(001) La₄Ti₅Si₄O₂₂ surface in C2/m by r²SCAN → surface energy γ 1.4 J/m2
Zr₆PdAs₂ in P6̄2m by r²SCAN → Fermi-level DOS projected onto Zr 4d orbitals (per eV per Zr atom) 0.91, Fermi-level DOS projected onto Pd 4d orbitals (per eV per Pd atom) 0.18, Fermi-level DOS projected onto As 4s orbitals (per eV per As atom) 0.010, Fermi-level DOS projected onto As 4p orbitals (per eV per As atom) 0.090
ZrCuZn in P6̄m2 by r²SCAN → CIELAB lightness 84, CIE a* -1, CIELAB b* 9, colour coordinate C* (CIELAB) 9
TiNbCo5Al in Pmm2, neutral Nb-on-Ti antisite, 32-atom cell by r²SCAN → average outward relaxation of the first-neighbor shell around the defect 0.016 angstrom, max. displacement of host atoms 0.031 angstrom
YNi4Al in F-43m by r²SCAN → real part of the dielectric constant at a wavelength of 633 nm -6.9, imaginary dielectric function ε2(633 nm) 13
Fd3̄m Ti₂C (110)/P2₁/m TiS₃ (001) junction by r2SCAN+rVV10 → shortest film–substrate distance 2.29 angstrom, dipole-induced potential shift at the interface -1.13 eV
Cu₂MnTi₃S₈ in R3̄m by r²SCAN → site-resolved magnetic moment (Cu) -0.04 Bohr magnetons, site-resolved magnetic moment (Mn) 3.92 Bohr magnetons, site-resolved magnetic moment (Ti) 0.22 Bohr magnetons
CrRh5 in Cmmm by r²SCAN (remark: doubtful: it includes the strain energy of another functional's geometry) → ΔHf -0.1 eV/atom
interface between a-Si₀.₈Pr₀.₂O₁.₉ and GaN by r²SCAN (remark: a learned potential made the glass) → insulator mass density ρ 3.205 g/cm^3, ε_inf (insulator) 2.525
Co₃RhTe₄Br₄ in R3m by HSE06 → hole effective mass mh* harmonically averaged over directions 0.797 m0
Nb₈Mo in I4/mmm by r²SCAN → ΔHf 0.0 eV/atom
La2Mn2Fe15 in R-3m by r²SCAN → site-resolved magnetic moment (La) -0.33 Bohr magnetons, site-resolved magnetic moment (Mn) 3.43 Bohr magnetons
V₃Mn in P4/mmm by LDA → average volume per atom 12 Å^3/atom
Fe₃Pt₆MnNi₂ in C2/m by HSE12s (remark: not the ground state) → density of states N(E) averaged over approximately EF ± 0.4 eV 0.227 states/eV per atom, near-EF spin polarization -18.65 %, maximum atom-resolved spin moment 4.469 Bohr magnetons, mixing energy relative to FePt₂Ni and FePt₂Mn in the P4/mmm structure 9.676 meV/atom
C₁₀H₁₁ClN₂OS in P1̄ by r²SCAN → r2SCAN gap without SOC 3.16 eV
ZnTeO₃ (zinc tellurite) in Pnma by r²SCAN → electron effective mass mn* (density of states) 2.5 m0, effective DOS Nc (T = 300 K) 9.9e+19 cm^-3, gap to the next-higher conduction band 0.00 eV, effective mass of holes 1.3 m0, mdh* 1.5 m0, valence-band effective DOS at room temperature 4.6e+19 cm^-3
Ca₂TiPt₄Ge₃ in P4̄m2 by r²SCAN → average volume per atom 19 Å^3/atom
MnNi₂Ga₂ in P3̄m1 by r²SCAN → minimum Ni–Ga interatomic distance 2.40 angstrom, minimum Mn–Ni interatomic distance 2.46 angstrom
C₂₁H₂₃NO₅S in P1 by r2SCAN+rVV10 → average volume per atom 10 Å^3/atom
HfTiO₄ (hafnium titanate) in I4₁md by r²SCAN → energy above hull (E_hull) 50 meV/atom, E_coh per atom 7.25 eV/atom, crystal density 7.00 g/cm^3, spin-orbit-corrected formation energy per atom -3.512 eV/atom [experiment: HfTiO4 (Pbcn): density 7.21 g/cm³; HfTiO4 (orthorhombic alpha-PbO2 type, disordered, Pbcn): formation enthalpy -2034 kJ/mol, or -3.513 eV/atom (powder, 298 K, oxide-melt solution calorimetry with tabulated oxide enthalpies)]
Hf₂MoRu in P4/mmm by LDA → density of states N(E) averaged over approximately EF ± 0.2 eV 0.793 states/eV per atom, average band velocity magnitude at EF 5.155 10⁵ m/s
Ni₆In₂AlSn₃ in Pmm2 by r²SCAN → small-sphere absorption in water over the 400–700 nm range 22 μm²/μm³, small-sphere absorption in water over the 700–1350 nm range 4.1 μm²/μm³
(211) Ta₇Sb surface in F4₁32 by r²SCAN → surface energy γ 2.4 J/m2
P63/mmc Tm(10-11) on Fm-3m Cs2GeF6(111), fit 4 by r2SCAN+rVV10 with HSE06 band edges (remark: this method failed a lab check: a barrier's change between two metals on one substrate; 4f levels left out) → n-type Schottky barrier 0.284 eV, p-type Schottky barrier 8.51 eV